Computed values

When BaSrAg2 (P4/nmm) is calculated with r2SCAN+rVV10, the cell volume per atom is 35.1 A^3/atom.
We ran vdW-DF-cx on trigonal ClNbSe (P3̄m1) and found that its E_f is -1.20 eV/atom.
We ran DFT-r2SCAN on rhombohedral Bi₂InNaO₆ (R3) and found that its cell volume per atom is 13.8 A^3/atom.
When CoF3 (P4/mbm) is calculated with r2SCAN+U, the density is 3.48 g/cm^3 and the formation energy with respect to competing phases is 18 meV per atom. In experiments on CoF3 (hexagonal, R-3c), the density is 3.88 g/cm³.
When Cs3Zr4Se8 (R-3m) is calculated with r2SCAN+rVV10, the cell volume per atom is 29.2 A^3/atom.
When BeTe (F-43m) is calculated with PBE+D3(BJ), the hole eff. mass (directional harmonic avg.) is 0.269 m_0.
We ran DFT-r2SCAN on tetragonal B₂Co₂Sm (I4/mmm) and found that its density is 7.84 g/cm^3, its formation energy with respect to competing phases is -51 meV per atom and its density of states at the Fermi level is 0.33 per eV per atom.
When cubic AlGeV₆ (Pm3̄) is calculated with DFT-r2SCAN, the largest atomic magnetic moment is 0.29 Bohr magnetons, the magnetisation μ0M is 0.26 T and the magnitude of the spin polarisation P at the Fermi energy is 25 %.
We ran DFT-PBE on tetragonal BCNiY (P4/nmm) and found that its cell volume per atom is 12.2 A^3/atom.
When rhombohedral LiS₂Sc (R3̄m) (at 2 GPa) is calculated with DFT-PBEsol, the hole eff. mass (directional harmonic avg.) is 0.486 m_0.
When hexagonal AlB₈Hf₃ (P6/mmm) is calculated with DFT-PBEsol, the density is 9.521 g/cm^3, the mean NN distance is 2.007 Å, the unit-cell parameter a is 6.187 Å, the c is 3.414 Å, the mean nearest-neighbour (NN) distance of hafnium for a coordination number of 12 is 2.475 Å and the mean nearest-neighbour (NN) distance of aluminum for a coordination number of 12 is 2.458 Å.
We ran DFT-r2SCAN on AlB2-type MgB2 (P6/mmm) and found that its E_f is -0.18 eV/atom. As measured, it has a formation enthalpy of -0.1923 eV/atom (calorimetry).